ZrTiTe4 (P2/m) was studied in r2SCAN+rVV10, where its elastic constant (C46) equals -5.6 GPa.
Within r²SCAN, AuRhS3Sn (Cmcm, no. 63) (at 300 K) (remark: metallic, and in good metals electrons carry most of the heat; the lattice part leaves out scattering by electrons, so may be too high) is found to have a lattice thermal conductivity of 1.4 W/(m K), an isotopically pure lattice thermal conductivity of 1.4 W/(m K), a lattice thermal conductivity in 100 nm grains of 1.1 W/(m K), a lattice thermal diffusivity of 0.77 mm²/s, an isochoric heat capacity of 1.85 MJ/(m³ K) and a heat capacity weighted anharmonic linewidth percent of frequency of 4.8.
Hf3OS5 (P21/m, no. 11) (carriers: electrons) was studied in HSE06 with spin-orbit coupling where it matters, at 300 K, where its density-of-states mass of the electrons in HSE06 equals 1.90 mₑ.
FeNaO2 (Fdd2, no. 43) was studied in HSE, where its volume equals 15 Å³ per atom. Experiment gives FeNaO2 (Pna21) a volume of 13.60 Å³/atom (diffraction).